Calculated properties

Q: What does r2SCAN+U+rVV10 give for Li₅Mo₃O₁₀V₂ (P1, no. 1)?
A: The crystallographic density D_x is 5.04 g/cm³ and the formation energy with respect to competing phases is 59 meV/atom.

Q: What does r2SCAN+rVV10 give for the Cl₆Li₂Pd (0001) surface (R3̄, no. 148)?
A: The surface IE (semilocal DFT) is 8.17 eV and the surface electron affinity (semilocal DFT) is 6.25 eV.

Q: What does PBEsol, quasi-harmonic to first order give for A-site-ordered perovskite Cu₃LaMn₄O₁₂?
A: The orientationally averaged linear TEC α at T = 300 K (GGA-PBEsol) is 9.6 ppm/K, the PBEsol mean coefficient of linear thermal expansion (CLTE) between 300 and 1000 K is 11.6 ppm/K, the GGA-PBEsol mean Grüneisen coefficient at 300 K is 1.63 and the thermal pressure coefficient αK_T at 300 K (PBEsol) is 5.56 MPa/K.

Task: estimate the GGA-PBEsol result for Cl₆NiRb₂Zn (P3̄m1, no. 164) (remark: doubtful).
Answer: m_h* (harmonic average over directions) 2.022 m_e

Q: What does r2SCAN+rVV10 give for Cs2NaAlCl6 (Fm-3m)?
A: The net magnetic moment μ is 0.00 Bohr magnetons per atom.

Q: What does RPBE give for the Chevrel-phase Mo₆S₈Tl (101̄1) surface?
A: The RPBE ΔE_ads(*H) is 0.19 eV.

Measurements on CuS (Cmcm) find a volume of 16.71 Å³/atom (8 K, diffraction).
Q: What does GGA-PBEsol give for CuS (P6₃/mmc, no. 194)?
A: The V/N is 14.2 Å^3/atom.

Q: What does r²SCAN give for SrZn2 (Imma)?
A: The net magnetic moment μ is 0.00 Bohr magnetons per atom.

Task: estimate the PET-MAD-S 1.6 (machine-learned potential) result for zinc-blende GaSb (F4̄3m, no. 216) (+0.75% [111] uniaxial strain).
Answer: energy relative to the unstrained structure 0.440 meV/atom and axial stress under uniaxial loading (tensile positive) 0.656 GPa

Q: What does GGA-PBE give for a neutral vacancy on the Si sublattice (VSi) (site 1 of 4) in C₂GeSi₃ (Pmm2, no. 25) (24-atom supercell)?
A: The electronic density of states near the Fermi level (within about 0.4 eV) is 0.135 states/eV per atom.

Q: What does r2SCAN+rVV10 give for CsHg4P3 (P4/mmm)?
A: The shear modulus is 9 GPa and the Young's modulus is 25 GPa.

Task: estimate the GGA-PBEsol result for AgRh₂Ru (P3m1, no. 156) (remark: without LO-TO splitting).
Answer: highest-frequency Γ mode without LO–TO splitting 260 1/cm

Task: estimate the DFT-LDA result for a 2D form of rhombohedral S₂W (2 layers thick).
Answer: cleaving energy 0.29 J/m²

Q: What does PET-MAD-S 1.6 (machine-learned potential) give for neutral antisite S on the Pt sublattice (SPt) (next to 3 S, 1 Se and 2 Te) in Pt₃S₃Se₂Te (Cm, no. 8) (27-atom simulation cell, with respect to the elemental phases) (remark: doubtful: it includes the strain energy of another functional's geometry)?
A: The formation energy is 2.62 eV.

Q: What does r²SCAN give for BePd₆Tl₂ (Fm3̄m, no. 225)?
A: The crystallographic density D_x is 12.26 g/cm³, the energy of cohesion is 3.92 eV/atom and the electronic density of states at the Fermi level N(E_F) is 0.10 per eV per atom.

Q: What does r2SCAN+rVV10 give for PtTl (P6/mmm, no. 191)?
A: The crystallographic density D_x is 15.42 g/cm³, the energy of cohesion is 4.39 eV/atom and the electronic density of states at the Fermi level N(E_F) is 0.26 per eV per atom.

Task: estimate the r2SCAN+rVV10 result for the (105) surface of ThRu2P2 (I4/mmm).
Answer: surface energy γ 1.57 J/m²

Task: estimate the r²SCAN result for CoGeNa₂O₄ (Pc, no. 7).
Answer: spin polarisation of the current along its most favourable direction 0.0 %, maximum altermagnetic spin splitting 0.00 eV, mean altermagnetic spin-splitting energy ⟨ΔE⟩ 0.000 eV and energy of the lowest non-altermagnetic order relative to the lowest altermagnetic order -0.6 meV per magnetic atom

Task: estimate the r²SCAN result for Au₂CuSn (P6₃/mmc, no. 194).
Answer: crystallographic density D_x 12.93 g/cm³, energy of cohesion 3.49 eV/atom and electronic density of states at the Fermi level N(E_F) 0.314 per eV per atom

Task: estimate the PET-OMat-S (machine-learned potential) result for MgNi3O4 (R-3m).
Answer: V/N 9.5 Å^3/atom

Task: estimate the r²SCAN result for Al₂InN₄Sc (I4̄, no. 82).
Answer: theoretical largest E_g near the Fermi energy 3.026 eV and theoretical energy gap between occupied and unoccupied states 3.026 eV

Task: estimate the r2SCAN, of the electrons alone, at long wavelengths result for F₂O₆S₂Sn (P2₁/c, no. 14).
Answer: birefringence δ 0.067 and refractive index 1.661

Q: What does r²SCAN give for Cu₂RhZr (I4/mmm, no. 139)?
A: The V/N is 14.4 Å^3/atom.

Q: What does r2SCAN+rVV10 give for NaO₃Ta (R3c, no. 161)?
A: The net magnetic moment μ is 0.00 Bohr magnetons per atom.